DFT results

Formula; Symmetry; Functional; Remark; Result; experiment
Al3 Pu2 Si4; Cmce, #64; DFT-r2SCAN; -; "maximum local magnetic moment 4.97 μB; magnetization 0.77 T; magnitude of the spin polarisation of the Fermi-level density of states 71 %; FM stabilisation energy against the most favourable competing order 22 meV per magnetic atom"; -
rhombohedral BiFeO3; R3c; r2SCAN+U; -; "maximum local magnetic moment 3.90 μB; magnetization 0.00 T; FM stabilisation energy against the most favourable competing order -210 meV per magnetic atom"; "ordered moment 3.7 μB (perovskite, for Fe, neutron diffraction); BiFeO3 (rhombohedral R3c): saturation magnetisation 0.0149 T (film, 298 K, weak ferromagnetism, maximum field 30 kOe, substrate contribution subtracted, magnetic hysteresis loop)"
Ga1 Pt1 Ti2; I4/mmm, #139; DFT-r2SCAN; -; "maximum local magnetic moment 0.66 μB; magnetization 0.00 T; magnitude of the spin polarisation of the Fermi-level density of states 0.00 %; FM stabilisation energy against the most favourable competing order -16 meV per magnetic atom"; -
Ni1 Sr2; C2/m, #12; DFT-r2SCAN; the magnetic order is undecided; "maximum local magnetic moment 0.36 μB; magnetization 0.03 T; magnitude of the spin polarisation of the Fermi-level density of states 0.00 %; FM stabilisation energy against the most favourable competing order 1 meV per magnetic atom"; -
Ba7 Cu1 O16 Sr8; C2/m, #12; r2SCAN0; the magnetic order is undecided; "maximum local magnetic moment 0.75 μB; magnetization 0.02 T; FM stabilisation energy against the most favourable competing order 0.0 meV per magnetic atom"; -
Co1 Mn1 Ni2 Si2; P-3m1, #164; DFT-r2SCAN; -; "maximum local magnetic moment 3.49 μB; magnetization 0.00 T; magnitude of the spin polarisation of the Fermi-level density of states 0.00 %; FM stabilisation energy against the most favourable competing order -42 meV per magnetic atom"; -
Ga1 Ti2 Zn1; P4/mmm, #123; DFT-r2SCAN; -; "maximum local magnetic moment 0.88 μB; magnetization 0.00 T; magnitude of the spin polarisation of the Fermi-level density of states 0.00 %; FM stabilisation energy against the most favourable competing order -19 meV per magnetic atom"; -
Cr1 I1 S1; Pmmn, #59; r2SCAN+rVV10; the magnetic order is undecided; "maximum local magnetic moment 2.80 μB; magnetization 0.46 T; FM stabilisation energy against the most favourable competing order 0.0 meV per magnetic atom"; -
B1 Ge2 V5; I4/mcm, #140; DFT-r2SCAN; -; "maximum local magnetic moment 0.38 μB; magnetization 0.00 T; magnitude of the spin polarisation of the Fermi-level density of states 0.00 %; FM stabilisation energy against the most favourable competing order -6 meV per magnetic atom"; -
huntite-type HoFe3(BO3)4; R32, #155; r2SCAN+U; 4f moments left out; "maximum local magnetic moment 4.04 μB; magnetization 0.00 T; FM stabilisation energy against the most favourable competing order -25 meV per magnetic atom"; -
Mn3Fe3(PO4)4; P21; DFT-r2SCAN; the magnetic order is undecided; "maximum local magnetic moment 4.10 μB; magnetization 0.04 T; FM stabilisation energy against the most favourable competing order -14 meV per magnetic atom"; -
Gd1 Li3 N2; Ia-3, #206; DFT-r2SCAN; -; "maximum local magnetic moment 6.86 μB; magnetization 0.00 T; FM stabilisation energy against the most favourable competing order -1 meV per magnetic atom"; -
Ag6 Au17 Ni1; Immm, #71; DFT-r2SCAN; the magnetic order is undecided; "maximum local magnetic moment 0.14 μB; magnetization 0.00 T; magnitude of the spin polarisation of the Fermi-level density of states 3 %; FM stabilisation energy against the most favourable competing order 0.0 meV per magnetic atom"; -
As1 Cr2 O8 Y1; Cm, #8; r2SCAN+U; -; "maximum local magnetic moment 0.76 μB; magnetization 0.00 T; FM stabilisation energy against the most favourable competing order -1 meV per magnetic atom"; -
Ba3 Fe2 O9 Te1; P63mc, #186; r2SCAN+U; -; "maximum local magnetic moment 3.85 μB; magnetization 0.00 T; FM stabilisation energy against the most favourable competing order -235 meV per magnetic atom"; -
Bi3 Y5; P63/mcm, #193; r2SCAN+rVV10; the magnetic order is undecided; "maximum local magnetic moment 0.27 μB; magnetization 0.06 T; magnitude of the spin polarisation of the Fermi-level density of states 15 %; FM stabilisation energy against the most favourable competing order 2 meV per magnetic atom"; -
Ni1 O6 P2; C2/c, #15; r2SCAN+U; -; "maximum local magnetic moment 1.75 μB; magnetization 0.00 T; FM stabilisation energy against the most favourable competing order -1 meV per magnetic atom"; -
Cu6Si8CO22F4; P-1; r2SCAN+U+rVV10; the magnetic order is undecided; "maximum local magnetic moment 0.76 μB; magnetization 0.13 T; FM stabilisation energy against the most favourable competing order 0.0 meV per magnetic atom"; -
Cr1 Fe4; Fmmm, #69; DFT-r2SCAN; -; "maximum local magnetic moment 2.75 μB; magnetization 1.89 T; magnitude of the spin polarisation of the Fermi-level density of states 8 %; FM stabilisation energy against the most favourable competing order 4 meV per magnetic atom"; -
Ni2PdCu; P4/mmm; DFT-r2SCAN; -; "maximum local magnetic moment 0.75 μB; magnetization 0.39 T; magnitude of the spin polarisation of the Fermi-level density of states 60 %; FM stabilisation energy against the most favourable competing order 43 meV per magnetic atom"; -
C1 Li1 Y3; Pm-3m, #221; DFT-r2SCAN; -; "maximum local magnetic moment 0.11 μB; magnetization 0.00 T; magnitude of the spin polarisation of the Fermi-level density of states 0.00 %"; -
Ba4 O12 Ru3 Ti1; R-3m, #166; DFT-r2SCAN; -; "maximum local magnetic moment 1.08 μB; magnetization 0.00 T; FM stabilisation energy against the most favourable competing order -26 meV per magnetic atom"; -
Ag1 C2 Sc2 Ta1; P63/mmc, #194; DFT-r2SCAN; the magnetic order is undecided; "maximum local magnetic moment 0.06 μB; magnetization 0.06 T; magnitude of the spin polarisation of the Fermi-level density of states 17 %; FM stabilisation energy against the most favourable competing order 2 meV per magnetic atom"; -
Co9 S8; Fm-3m, #225; DFT-r2SCAN; the magnetic order is undecided; "maximum local magnetic moment 0.29 μB; magnetization 0.00 T; magnitude of the spin polarisation of the Fermi-level density of states 0.00 %; FM stabilisation energy against the most favourable competing order -0.4 meV per magnetic atom"; -
Ca1 O4 V2; Fddd, #70; r2SCAN+U; -; "maximum local magnetic moment 1.55 μB; magnetization 0.00 T; FM stabilisation energy against the most favourable competing order -2 meV per magnetic atom"; Ca1 O4 V2 (antiferromagnetic low-temperature phase, P21/c): ordered moment 1.06 μB (for V, neutron powder diffraction)
NbFeB; Cmcm; DFT-r2SCAN; -; "maximum local magnetic moment 2.60 μB; magnetization 0.73 T; magnitude of the spin polarisation of the Fermi-level density of states 11 %; FM stabilisation energy against the most favourable competing order 47 meV per magnetic atom"; -
Hf1 O1 Sc3; P4/mmm, #123; r2SCAN+rVV10; -; "maximum local magnetic moment 0.91 μB; magnetization 0.00 T; magnitude of the spin polarisation of the Fermi-level density of states 0.00 %; FM stabilisation energy against the most favourable competing order -62 meV per magnetic atom"; -
Fe2 Ge1 Nb4; P6/mmm, #191; DFT-PBEsol; -; "maximum local magnetic moment 1.11 μB; magnetization 0.00 T; magnitude of the spin polarisation of the Fermi-level density of states 0.00 %; FM stabilisation energy against the most favourable competing order -5 meV per magnetic atom"; -
B2 In3 Ti4; Pm, #6; DFT-r2SCAN; -; maximum local magnetic moment 1.08 μB; -
Bi1 In1 Nb6; Pm-3, #200; DFT-r2SCAN; the magnetic order is undecided; "maximum local magnetic moment 0.06 μB; magnetization 0.05 T; magnitude of the spin polarisation of the Fermi-level density of states 9 %; FM stabilisation energy against the most favourable competing order 0.4 meV per magnetic atom"; -
Fe3 Ga1 Li4 O8; R-3m, #166; DFT-HSE06; -; "maximum local magnetic moment 4.04 μB; magnetization 1.21 T"; -
Ag3 Cl6 Ru1; P-1, #2; r2SCAN+rVV10; the magnetic order is undecided; "maximum local magnetic moment 0.72 μB; magnetization 0.00 T; FM stabilisation energy against the most favourable competing order 0.0 meV per magnetic atom"; -